First-principles data

RhBe5 (F-43m); r2SCAN; logarithmic mean energy of the phonons that couple in r2SCAN: 39.6 meV; London penetration depth without defects: 40 nm; coherence length without defects in r2SCAN: 381 nm; spread of the superconducting gap over the Fermi surface in r2SCAN: 36 %; product of λ and the phonons' mean square energy in r2SCAN: 1170 meV²
ZrInN2 (P4/mmm); PBE; volume: 12.9 Å³/atom
Cs3NiGeO5 (Cc); r²SCAN+U; density: 4.53 g/cm³; energy above competing phases: 54 meV/atom
Cs2LiCoCl6 (P-3m1); r²SCAN+rVV10; volume: 25.4 Å³/atom
rock-salt titanium nitride (Fm-3m); GFN1-xTB (tight binding); volume: 9.2 Å³/atom; vs observed: volume = 9.49 Å³/atom (diffraction)
SrEuNBr (P2/m); r²SCAN+U; energy of the trivalent state above the divalent one: 1.18 eV per ion; shrinkage in volume from the divalent to the trivalent state: 6.2 %
Ag2Cd5In4Se12 (P2_1); HSE06; calculated band gap: 1.54 eV
BaZn2 (P6/mmm); isotropic Eliashberg theory in PBEsol; superconducting temperature by isotropic Eliashberg theory: 1.3 K
cubic SrF2 (Fm-3m); PET-OMAD-S (machine-learned potential); shear modulus (Hill average): 35.48 GPa; Young's modulus (Hill average): 91.76 GPa; elastic constant C11: 127.7 GPa; elastic constant C12: 47.17 GPa; elastic constant C44: 32.60 GPa; Poisson's ratio (Hill average): 0.293; vs observed: shear modulus = 34.6 GPa (fluorite, single crystal), Young's modulus = 90 GPa, C11 = 125 GPa (single crystal, 298 K, adiabatic), C12 = 43.05 GPa (fluorite, single crystal, 300 K, ultrasonic), C44 = 31.7 GPa, Poisson's ratio = 0.288 (260 K, Hill average of single-crystal elastic constants)
ZrNb2B2 (P4/mbm); r2SCAN; volume: 13.3 Å³/atom
NaNbSi2O7·3H2O (P1); at 0 K, r²SCAN; largest clamped Pockels coefficient r: 25.85 pm/V; clamped n³r over the permittivity along the field in the best direction: 11.31 pm/V; largest clamped n³r: 149.9 pm/V
Na4CaP2 (R-3m); HSE06; calculated least direct gap: 1.66 eV